Computed values

crystal; symmetry; system; experiment; functional; remark; result
Cr1 Ga2 O6 V1; R3; -; -; DFT (PBE); -; magnetic moment 0.50 μB per atom
Cu3Co2ScO8; R-3m; -; -; DFT (r2SCAN); -; "largest atomic moment 2.58 μB; magnetisation 0.00 T; size of the spin polarisation at Fermi level 0.0 %"
Cl4 I2 Pb1 Tc1; P-1; -; -; r2SCAN+rVV10; -; volume 29.9 Å³ per atom
Be1 Ge1 Os1; Fdd2; element: Ge; -; PBEsol, harmonic; -; root-mean-square displacement of Ge along one axis at 298 K by PBEsol 0.059 Å
Cu1 Gd1 O1 Se1; P4/nmm; -; -; DFT (r2SCAN); -; calculated band gap 1.76 eV
elpasolite Cs2LiLaCl6; -; -; -; r2SCAN+rVV10; -; formation energy -2.53 eV per atom
Sb1 Ti1 Zr2; I-4; -; -; r2SCAN, from the Fermi surface; -; mean plasma frequency 1.25 eV
La1 Ru3 Si3 Y1; P4/nmm; -; -; DFT (r2SCAN); -; magnetic moment 0.00 μB per atom
Pb2BiVO6; Cmc21; -; -; DFT (r2SCAN); -; magnetic moment 0.00 μB per atom
Rh1 Sb1 Th1; R3m; -; -; DFT (r2SCAN); -; "density 10.32 g/cm³; energy above competing phases 102 meV/atom; cohesive energy 5.72 eV/atom; states at Fermi level 0.32 per eV per atom"
L10 FeNi; P4/mmm; -; Fe0.5Ni0.5 (alloy, Fm-3m): saturation moment per atom = 1.69 μB (experimental value quoted from Swartzendruber et al.); DFT (PBE); -; magnetic moment 1.64 μB per atom
As1 Mg1 Na1; P4/nmm; -1% (001) biaxial strain; -; DFT (PBEsol); without LO-TO splitting; highest zone-center phonon 316 cm⁻¹
Li2AlCl5; P-1; -; -; r2SCAN+rVV10; -; volume 21.3 Å³ per atom
Ga3 Ge1 K1; I4mm; -; -; DFT (r2SCAN); -; phonon-limited resistivity at 300 K 41.4 μΩ cm
Mg1 O4 W1; P63mc; -; Mg1 O4 W1 (P2/c): density = 6.89 g/cm³; DFT (PBE); -; "density 2.81 g/cm³; energy above competing phases -99 meV/atom; cohesive energy 6.17 eV/atom"
Li1 N1 Zn1; F-43m; -; -; PET-MAD-S 1.6 (machine-learned potential); -; "lowest optical phonon at the zone centre (negative if imaginary) 342.6 cm⁻¹; mean lattice thermal conductivity at 300 K 16.01 W/(m K); mean lattice thermal conductivity at 300 K with a single isotope of each element 19.01 W/(m K)"
Mo2 Na1 O4; P-1; -; -; r2SCAN+rVV10; -; bulk modulus 100 GPa
2H-GaP; -; -; GaP (F-43m): volume = 20.24 Å³/atom (diffraction); CHGNet 0.3.0 (machine-learned potential); -; volume 20.8 Å³ per atom
HgRu2O6; P-31m; -; -; DFT (r2SCAN); -; calculated least direct gap 0.20 eV
hexagonal MgB2; -; uniaxial [0001] strain of +0.8%; unstrained MgB2 (P6/mmm): volume = 9.68 Å³/atom (diffraction); DFT (PBE); -; volume 9.7 Å³ per atom
F6 Re1 Tl2; P-3m1; -; -; DFT (r2SCAN); -; "density 7.87 g/cm³; cohesive energy 4.13 eV/atom"
WSSe; -; sheet, two layers, turned 180°, S over Se; -; MACE-MPA-0+D3(BJ) (machine-learned potential); -; binding energy of the two layers 0.344 J/m²
ZB GaAs; -; +0.75% shear, axes [110] and [001]; unstrained GaAs (zincblende, F-43m): electron mass = 0.068 m_e; DFT (PBEsol); -; electron effective mass 0.02 electron masses
cobaltite (CoAsS); -; -; density = 6.33 g/cm³ (cobaltite, natural mineral); DFT (PBE); -; "density 6.34 g/cm³; cohesive energy 4.14 eV/atom"
Ag1 Al1; P2/m; -; Ag1 Al1 (R-3m): volume = 17.18 Å³/atom (diffraction); DFT (PBEsol); -; volume 16.2 Å³ per atom
Al3 Mo1; Pm-3m; -; -; DFT (PBE); -; magnetic moment 0.20 μB per atom
Lu1 Nb1 O4; I41/amd; -; -; DFT (PBEsol); -; elastic Debye temperature 336.4 K
Fe9 Si4 Ti3; P4/mmm; -; -; DFT (r2SCAN); -; formation energy -0.41 eV per atom
Ba1 Bi1 Mn1 Sb1; I4/mmm; -; -; DFT (r2SCAN); -; "density 6.74 g/cm³; cohesive energy 3.31 eV/atom; states at Fermi level 0.123 per eV per atom"
Au6 Mg1 Sb1; Fm-3m; -; -; r2SCAN+rVV10; -; calculated band gap 0.00 eV
GaAlSb2; P-4m2; -1.2% biaxial strain in the (001) plane; -; PBE+D3; -; "hole mass (harmonic mean over directions) 0.090 m_e; energy relative to the unstrained cell 2.227 meV/atom; mean in-plane stress, positive in tension -1.016 GPa"
LaPtGe; I41md; -; -; DFT (r2SCAN); -; "density 9.76 g/cm³; cohesive energy 5.70 eV/atom; states at Fermi level 0.57 per eV per atom"